Table 4. First ionization potential of some elements
Element	IE (kJ/mol)
cobalt	760
nickel	737
copper	745
zinc	906
gallium	579
germanium	762
arsenic	944
selenium	941
bromine	1140
krypton	1351